DFT results

## GaNHF (P3m1)
r2SCAN+rVV10 results
V/N: 10 Å³/atom

## cubic BaCl2 (Fm-3m)
rSCAN results
V/N: 33 Å³/atom
experimental value: volume = 32.95 Å³/atom (diffraction)

## Fe2Sn3S6 (P31m)
r²SCAN results
V/N: 24 Å³/atom

## MoP (P-6m2), +0.8% axial strain in the [0001] direction
AM05 results
V/N: 14 Å³/atom
experimental value: unstrained MoP (P-6m2): volume = 14.35 Å³/atom (diffraction)